| Formula | Symmetry | System | Functional | Result | measured |
|---|---|---|---|---|---|
| VOCl₂Br | C2/m | keeping the TaOCl₂Br lattice | DD-RSH-CAM | calculated direct gap E_g,dir 2.459 eV | - |
| LaSe₂ (1 0 0) surface | Immm | 8.6 Å slab | HSE | calculated direct gap E_g,dir 1.931 eV | - |
| BN | P6̄m2 | - | HSE | calculated direct gap E_g,dir 5.830 eV | BN (hexagonal (h-BN), P63/mmc): smallest direct gap 6.45 eV (film, doped, 300 K, photocurrent excitation spectroscopy) |
| Pb₃HgSeTe₃ | Amm2 | - | HISS | calculated direct gap E_g,dir 1.144 eV; hole eff. mass (directional harmonic avg.) 0.174 m_e; arithmetic mean of the Voigt and Reuss shear moduli 15.69 GPa; isotropic Young's modulus in the Voigt–Reuss–Hill (VRH) scheme 39.83 GPa; Hill-averaged Poisson ratio 0.270; isotropic aggregate V_P 2.498 km s⁻¹ | - |
| NaLiSc₂S₄ | P3m1 | under 4 GPa | evGW0@r2SCAN | calculated direct gap E_g,dir 4.313 eV | - |
| CdSnZn₂Te₄ | I4̄ | - | LDA | calculated direct gap E_g,dir 1.157 eV | - |
| VAsO5 | P4/nmm | - | GW (G0W0 from HSE06) | calculated direct gap E_g,dir 4.624 eV | - |
| MgGa₂GeN₄ (1 0 0) surface | I4̄2m | 9.2 Å slab | HSE | calculated direct gap E_g,dir 0.947 eV | - |
| layered hexagonal MgMoN₂ | - | (0001) in-plane biaxial strain of +3%, no out-of-plane cell relaxation | HSE | calculated direct gap E_g,dir 2.244 eV | - |
| In6TaVO8 | Pmm2 | -1.6% biaxial strain in the (001) plane | r²SCAN | calculated direct gap E_g,dir 1.384 eV | - |
| CClF3 | Cmc21 | at 6 GPa | r2SCAN+D3(BJ)-ATM | calculated direct gap E_g,dir 7.215 eV | - |
| BiRhBr₆ | C2 | atomically thin sheet, 2-layer stack | rVV10 | calculated direct gap E_g,dir 1.357 eV | - |
| wurtzite-derived Zn₂PN₃ | - | ε_biax = -1% in the (010) plane | GGA-PBEsol | calculated direct gap E_g,dir 3.403 eV | - |
| AgLi₂LaP₂ | P3̄m1 | keeping the NaLi₂LaP₂ lattice | GW (G0W0 from PBE) | calculated direct gap E_g,dir 0.705 eV | - |
| CuCNSe | R3m | - | HSE | calculated direct gap E_g,dir 3.371 eV | - |
| CaBi₂HfO₆ | R3 | under 8 GPa | RS-DDH | calculated direct gap E_g,dir 4.587 eV; median of the optical transition energies 8.068 eV | - |